First-principles data

crystal	symmetry	case	theory	remark	result	experiment
InGa6As5Sb2	Imm2, orthorhombic	-	PET-OMAD-S (machine-learned potential)	without LO-TO splitting	highest phonon wavenumber at q = 0 (without LO–TO splitting) 255 cm^-1	-
CuAlGeS4	I-4	Ge on Al's site, in the growth that favours it most	r2SCAN with HSE06 band edges	-	ΔH_f (E_F = E_VBM + E_g/2) 0.51 eV	-
Cu4GaAl	C2/m, monoclinic	-	r2SCAN	-	average Bader charge of Cu -0.41 e; average Bader charge of Ga 0.04 e; average Bader charge of Al 1.61 e	-
Ba5Sc6O14	Cmc21, orthorhombic	interstitial F	the study of a defect (r2SCAN, against HSE06's band edges)	-	mid-gap defect formation energy in the most favourable chemical-potential limit 0.17 eV; interstitial E_f at E_F = E_g/2 (elemental chemical potential) -4.14 eV	-
YNbON2	Pmc21, orthorhombic	-	r2SCAN	-	electron effective mass along [100] 0.74 m_e; electron effective mass along c 1.1 m_e; electron effective mass along the b axis 1.1 m_e	-
Er6MnTe2	P-62m, hexagonal	-	r2SCAN+rVV10	-	Er-site m_spin magnitude (incl. SOC, excl. 4f moments) 0.16 Bohr magnetons; Mn-site m_spin magnitude (incl. SOC, excl. 4f moments) 3.32 Bohr magnetons; total spin magnetization (SOC included, 4f moments excluded) 1.07 μB per formula unit	-
FeV2O6	P42nm, tetragonal	-	r2SCAN+U	-	Fe-site V_zz -1.61 ×10²¹ V/m²; quadrupole asymmetry parameter for iron 0.62	-
Ca3B2N4	Pnnm, orthorhombic	missing Ca atom, site 2a at 0 0 0	r2SCAN with HSE06 band edges	further charges may be stable	number of unpaired electrons (q = -1) 1; number of unpaired electrons (q = -2) 0.00	-
MnCo2Sn	Fm-3m, cubic	-	revTPSS	-	N(E) within ~0.2 eV of E_F 0.354 states/eV per atom; average Fermi velocity 5.164 10⁵ m/s; spin polarization ratio near the Fermi energy 70.15 %; max. atomic spin moment m_s 3.176 Bohr magnetons	ordered moment 3.6 μB (L2_1, for Mn)
Na2BiAsSe4	P2/m	-	r2SCAN+rVV10 shifted to the HSE06 gap	-	calculated onset–gap separation (E_onset − E_gap) 0.56 eV; direct optical absorption onset E_onset at 10 μm⁻¹ 2.10 eV; α_dir(589 nm) 10 per μm; ideal PCE at 0.5 μm absorber thickness (direct transitions only) 17.3 %	-
half-Heusler TaRuSb(110) on cubic BP(110)	-	-	r2SCAN+rVV10	-	W_sep 2.76 J/m²; minimum interfacial distance 2.27 Å; dipole potential step across the interface -1.24 eV	-
Ba2CrMoO6	I4/mmm, tetragonal	-	r2SCAN+U	-	mean vibrational wavenumber of the Ba sublattice 121 cm^-1; mean vibrational wavenumber of the Cr sublattice 285 cm^-1; mean vibrational wavenumber of the Mo sublattice 260 cm^-1; mean vibrational wavenumber of the O sublattice 402 cm^-1	-
LaYS2	R-3m, rhombohedral	-	r2SCAN	-	imaginary part of the interband dielectric function at 0.5 eV 34; imaginary part of the interband dielectric function at 0.75 eV 8.7; imaginary part of the interband dielectric function at 1 eV 3.7; imaginary part of the interband dielectric function at 1.25 eV 2.2; imaginary part of the interband dielectric function at 1.5 eV 1.7; imaginary part of the interband dielectric function at 2 eV 2.0	-
Li4LaAg5	P4/mmm, tetragonal	neutral missing Ag atom, site 2h at 0.5 0.5 0.32, Ag-rich	r2SCAN	Another defect let the crystal relax to a form that is 5 meV per atom lower, so the crystal may be unstable, though in a metal so small a gain may come from the sampling of k-points	E_f 0.67 eV	-
RbTlAl2Br8	R-3, rhombohedral	-	r2SCAN+rVV10 shifted to the HSE06 gap	-	direct optical absorption onset E_onset at 1 μm⁻¹ 5.21 eV; calculated onset–gap separation (E_onset − E_gap) 0.17 eV; direct optical absorption onset E_onset at 10 μm⁻¹ 5.53 eV; α_dir(589 nm) 0.00 per μm; ideal PCE at 0.5 μm absorber thickness (direct transitions only) 0.0 %	-
YTiTaO6	P-31c	-	PBEsol	without LO-TO splitting	highest phonon wavenumber at q = 0 (without LO–TO splitting) 748 cm^-1	-
Ca3Ta3WN8	R-3m, rhombohedral	-	r2SCAN	-	Ca 3d partial density of states at the Fermi level per eV per Ca atom 0.18; Ta 5d partial density of states at the Fermi level per eV per Ta atom 0.64; W 5d partial density of states at the Fermi level per eV per W atom 1.69; N 2p partial density of states at the Fermi level per eV per N atom 0.17	-
BiAsN	Cm, monoclinic	-	r2SCAN	signs depend on the cell's orientation	SHG coefficient d11 262 pm/V; SHG coefficient d12 -261 pm/V; SHG coefficient d13 18.7 pm/V; SHG coefficient d32 5.62 pm/V; SHG coefficient d33 -3.70 pm/V; SHG coefficient d31 -0.99 pm/V	-
CuPN2	I-42d, tetragonal	-	PET-OMat-S+D3(BJ) (machine-learned potential)	-	enthalpy of formation -0.29 eV per atom	-
CePd2As2	I4/mmm	(001) surface, ending in half a plane of Pd over As	r2SCAN	-	vacuum work function 4.36 eV	-
Cu2AgAl2	P4/mbm	-	r2SCAN	elastically unstable	density 6.77 g/cc	-
K2SO3	P-3m1, trigonal	-	r2SCAN	-	frequency of the highest polar LO mode 1024 cm^-1	-
Fe3Si2	R-3m	-2.25% biaxial strain in the (0001) plane	PBEsol	-	N(E) within ~0.2 eV of E_F 0.699 states/eV per atom; spin polarization ratio near the Fermi energy -49.88 %; max. atomic spin moment m_s 1.570 Bohr magnetons; average in-plane stress (σ_xx + σ_yy)/2 (tensile > 0) -12.44 GPa	-
MgHgSe2	P3m1, trigonal	-	r2SCAN+rVV10	-	bulk-to-shear modulus ratio 3.69; compressional wave velocity 3.48 km s⁻¹; shear sound velocity 1.55 km s⁻¹; mean acoustic wave velocity 1.75 km s⁻¹; Debye characteristic temperature 173 K; κ_min 0.40 W/(m K)	-
Sr2ZnBiSb	Cmc21, orthorhombic	-	r2SCAN+rVV10	-	occupation n_5s per Sb atom 1.8; normalized first moment of the occupied Sb 5s projected density of states about the VBM -9.13 eV; occupation n_5p per Sb atom 4.8; normalized first moment of the occupied Sb 5p projected density of states about the VBM -1.98 eV	-
SnCd5Se5Te	P3m1, trigonal	on the lattice of SnGe5Se5Te	TPSS	-	N(E) within ~0.4 eV of E_F 0.143 states/eV per atom	-
YMoN3	Cmcm, orthorhombic	at 600 K	r2SCAN	-	phonon thermal conductivity 6.9 W/(m K); κ_L (isotopically pure) 6.9 W/(m K); lattice thermal conductivity κ_L for 100 nm grains 5.1 W/(m K); lattice contribution to the thermal diffusivity 2.5 mm²/s; heat capacity at constant volume (C_v) 2.79 MJ/(m³ K); mode-heat-capacity-weighted average anharmonic linewidth as a percentage of frequency 3.1	-
orthorhombic PdSe2	Pbca, orthorhombic	on the r2SCAN structure	r2SCAN with independent particles and HSE06's gap, where absorption reaches 1 per μm	by direct transitions alone, 0.65 eV above the indirect gap	calculated optical bandgap 1.64 eV	band gap 0.49 eV (layered pentagonal, 300 K, photoconductor spectral response)
In3GaO6	Ia-3	(110) surface, ending in InO2 over O, from the bulk band edges	HSE06	-	surface electron affinity (EA) 4.66 eV	-
SrAg4In6	P-6m2, hexagonal	-	r2SCAN	-	unscreened Drude plasma frequency ħω_p 4.76 eV; minimum unscreened plasma energy over polarizations 4.43 eV; energy of the lowest-lying plasmon 10.40 eV; negative of the ratio of the real to the imaginary part of the permittivity at 633 nm 0.98; absorptance averaged over the solar spectrum in the opaque limit 23 %; luminous transmittance of a 10 nm thick film 20 %	-
CsInO	Cmce	-	r2SCAN+rVV10	-	mean atoms-in-molecules (AIM) basin volume for Cs 34.2 Å^3; mean atoms-in-molecules (AIM) basin volume for In 28.2 Å^3; mean atoms-in-molecules (AIM) basin volume for O 16.3 Å^3	-
Nb8Mo7SbO32	Fmmm, orthorhombic	pH: 7	a Pourbaix diagram (r2SCAN+U, with tabulated energies of ions and oxides)	-	Gibbs free energy relative to the stable Pourbaix phases at 1.23 V and pH 7 0.46 eV per atom; dissolved plus gaseous atom fraction on an O- and H-free basis (pH = 7, E = 1.23 V) 50 %	-